DFT results

FePt9Al2 (P4/mmm) by r2SCAN => Fe 3d partial density of states at the Fermi level per eV per Fe atom 0.26, Pt 5d partial density of states at the Fermi level per eV per Pt atom 0.77, Al 3p partial density of states at the Fermi level per eV per Al atom 0.094
ThSe (No. 109) by r2SCAN+rVV10 => heat of formation -1.62 eV atom⁻¹
beta-Si3N4 (No. 176), P_N center, 6h site at (0.33, 0.3, 0.25) by r2SCAN with HSE06 band edges (remark: further charges may be stable) => luminescence band width at room temperature for capture of an electron by the defect with charge +1 0.71 eV
Dy2Sn2O7(111) slab (No. 227) by r2SCAN (remark: may be polar) => surface energy per unit area 1.65 J m⁻²
C8H7N5O2 (No. 2) by r2SCAN+rVV10 => m* of holes at 6° from the a-axis 4.4 m0, hole eff. mass (11° from c) 12 m0
Rb2TbYO4 (No. 164), Mg_Tb center by HSE06 (remark: further charges may be stable; 4f levels left out) => ε(1-/1+) − Ev 1.05 eV, Ec − ε(1-/1+) 4.26 eV
Cr2FeGaN (P4/mmm) by HSE06 => computed energy gap 0.00 eV
Sc2Pt2Al3Si (No. 8) by r2SCAN => computed energy gap 0.00 eV
AgHg2AlS4 (No. 121), free holes by r2SCAN + SOC (remark: The undoped crystal's own electrons and holes change the coefficient by 10 μV/K or more up to 10¹⁹ per cm³ at 900 K, and the second set's often at heavier doping and lower temperature too. Those values, of which some even have their sign reversed, hang on the gap, and on giving electrons and holes the same relaxation time. r2SCAN usually makes a gap too narrow. HSE06 gives these bands a gap of 1.55 eV) => max. power factor/τ (T = 300 K) 27 ×10¹⁰ W/(m K² s), max. power factor/τ (T = 600 K) 45 ×10¹⁰ W/(m K² s), max. power factor/τ (T = 900 K) 53 ×10¹⁰ W/(m K² s)
LiBaAcO3 (No. 63) by r2SCAN shifted to the HSE06 gap => absorption threshold for vertical transitions at α = 1 μm⁻¹ 4.93 eV, computed absorption edge offset above Eg 0.65 eV, absorption threshold for vertical transitions at α = 10 μm⁻¹ 5.72 eV, direct absorption coefficient at 589 nm 0.00 per μm, theoretical maximum power conversion efficiency of a 0.5 μm thick solar cell from direct absorption 0.0 %
aluminum phosphide (110) grown on lanthanum hafnate (110) by r2SCAN+rVV10 with HSE06 band edges => VBO (AlP − La2Hf2O7) 2.17 eV, CBO (AlP − La2Hf2O7) -1.47 eV
CaZnSn (No. 186) by r2SCAN => EFG Vzz (Ca) 0.20 ×10²¹ V/m², electric field gradient asymmetry η at the calcium nucleus 0.00, absolute value of the nuclear quadrupole coupling constant of calcium 0.193 MHz, highest nuclear quadrupole resonance frequency of calcium 0.041 MHz, EFG Vzz (Zn) 3.05 ×10²¹ V/m², electric field gradient asymmetry η at the zinc nucleus 0.00
Ba2Hf3O8 (No. 12), F_O center, Wyckoff position 8j (0.09, 0.22, 0.89), chemical potential limit giving the lowest defect formation energy by r2SCAN with HSE06 band edges => defect formation energy at the valence band maximum (q = +1) -4.13 eV, defect formation energy at the valence band maximum (q = 0) 0.80 eV, defect formation energy at the valence band maximum (q = -1) 6.54 eV
SrSnTe2 (No. 123), n-type carriers by HSE06 + SOC => max. power factor/τ (T = 300 K) 18 ×10¹⁰ W/(m K² s), max. power factor/τ (T = 600 K) 63 ×10¹⁰ W/(m K² s), max. power factor/τ (T = 900 K) 130 ×10¹⁰ W/(m K² s)
ordered Rb0.5Na0.5HoO2 (No. 187) by r2SCAN => crystal density 6.83 g/cm3, E_compound − E_competing phases 20 meV atom⁻¹
Na2Cd2Se2S (No. 12) by r2SCAN+rVV10 => 4d orbital population per Cd atom (occupied states) 10, occupied Cd 4d band center relative to the valence band maximum -7.86 eV, 4p orbital population per Se atom (occupied states) 5.2, occupied Se 4p band center relative to the valence band maximum -1.64 eV, 3p orbital population per S atom (occupied states) 5.3, occupied S 3p band center relative to the valence band maximum -1.50 eV
Sc4P3Te (No. 194) by r2SCAN => B0 93 GPa
RhNiZn2 (No. 139) by SOGGA => computed energy gap 0.00 eV
KGaO2 (No. 33) by MACE-MPA-0+D3(BJ) (machine-learned potential) => lowest ω_opt(Γ) (< 0 if imaginary) 62.28 1/cm
AgRhGeS4 (Imma) by r2SCAN => DOS effective mass md* of the conduction band 0.60 m0, CB effective density of states at room temperature 1.2e+19 per cm³, energy separation to the next conduction band 0.10 eV, mh* 0.83 m0, density of states effective mass of holes 1.7 m0, effective density of states in the valence band at room temperature 5.5e+19 per cm³
Ag2CdSiSe2S2(001) slab (No. 5), top layer a half-occupied layer of Cd, then Se, from the bulk band edges by r2SCAN => conduction band minimum below the vacuum level 4.46 eV
Cu2As (Fm-3m) by PBEsol => bulk resistivity at room temperature 11.9 μΩ cm
SnNb2O6 (No. 15) by r2SCAN => atomic volume 13.0 Å³/atom; vs measured: volume 12.87 Å³/atom (diffraction)
ordered Zr3Ge0.5Si0.5(111) slab (No. 81) by r2SCAN => surface energy per unit area 1.92 J m⁻²